DFT results

Q: What does r2SCAN+U give for monoclinic NaDyNiWO$_{6}$ (P2$_{1}$, #4) (remark: without LO-TO splitting)?
A: The highest-frequency Γ mode without LO–TO splitting is 860 cm⁻¹.

Q: What does LC-ωPBE give for CsRbHCl (R3m) (-0.8% biaxial strain in the (0001) plane) (remark: without LO-TO splitting)?
A: The highest-frequency Γ mode without LO–TO splitting is 567 cm⁻¹.

Q: What does DFT-r2SCAN give for tetragonal Be$_{2}$SnGeAs$_{4}$ (I-4, #82) ((001) biaxial strain, ε = -1%) (remark: without LO-TO splitting)?
A: The highest-frequency Γ mode without LO–TO splitting is 550 cm⁻¹.

Q: What does DFT-HSE06 give for trigonal RbLiZnF$_{6}$ (P312, #149) (uniaxial strain ε = +0.75% along [0001]) (remark: without LO-TO splitting)?
A: The highest-frequency Γ mode without LO–TO splitting is 472 cm⁻¹.

Q: What does EAM (force field) give for tetragonal Co$_{3}$Pd$_{5}$ (P4/mmm, #123) (remark: without LO-TO splitting)?
A: The highest-frequency Γ mode without LO–TO splitting is 253 cm⁻¹.

Task: estimate the r2SCAN+rVV10 result for monoclinic Pt$_{2}$SnS$_{6}$ (C2/m, #12) (remark: without LO-TO splitting).
Answer: highest-frequency Γ mode without LO–TO splitting 356 cm⁻¹

Task: estimate the DFT-r2SCAN result for rhombohedral ZnHf(SO$_{4}$)$_{3}$ (R3c, #161) (remark: has imaginary modes; without LO-TO splitting).
Answer: highest-frequency Γ mode without LO–TO splitting 1363 cm⁻¹

Task: estimate the DFT-PBEsol result for tetragonal ScHfCo$_{2}$ (P4/mmm, #123) (remark: without LO-TO splitting).
Answer: highest-frequency Γ mode without LO–TO splitting 269 cm⁻¹

Q: What does DFT-r2SCAN give for tetragonal neodymium tetraboride (NdB$_{4}$) (P4/mbm, #127) (remark: without LO-TO splitting)?
A: The highest-frequency Γ mode without LO–TO splitting is 1113 cm⁻¹.

Q: What does r2SCAN+rVV10 give for rhombohedral GST-124 (GeSb$_{2}$Te$_{4}$) (R3m, #160) ((0001) biaxial strain, ε = -2%) (remark: without LO-TO splitting)?
A: The highest-frequency Γ mode without LO–TO splitting is 195 cm⁻¹.
In the lab, GeSb2Te4 (alloy, R-3m) shows a highest zone-centre phonon of 172.5 cm⁻¹ (film, Raman scattering at 633 nm).

Task: estimate the DFT-PBEsol result for cubic MnCo$_{2}$Zn (Fm-3m, #225) (remark: without LO-TO splitting).
Answer: highest-frequency Γ mode without LO–TO splitting 277 cm⁻¹

Q: What does SevenNet-0+D3(BJ) (machine-learned potential) give for RbLiRhF6 (P312) (remark: without LO-TO splitting)?
A: The highest-frequency Γ mode without LO–TO splitting is 561 cm⁻¹.

Q: What does DFT-r2SCAN give for V3Hf2Ta3C8 (P2/m) (remark: without LO-TO splitting)?
A: The highest-frequency Γ mode without LO–TO splitting is 730 cm⁻¹.

Q: What does r2SCAN+rVV10 give for orthorhombic SrYCuTeSe$_{2}$ (Cmcm, #63) (remark: has imaginary modes; without LO-TO splitting)?
A: The highest-frequency Γ mode without LO–TO splitting is 208 cm⁻¹.

Task: estimate the r2SCAN+rVV10 result for monoclinic CrAsSe$_{4}$ (C2/m, #12) (remark: without LO-TO splitting).
Answer: highest-frequency Γ mode without LO–TO splitting 283 cm⁻¹

Task: estimate the DFT-PBEsol result for Cd2HgSTe2 (Cm) (remark: without LO-TO splitting).
Answer: highest-frequency Γ mode without LO–TO splitting 257 cm⁻¹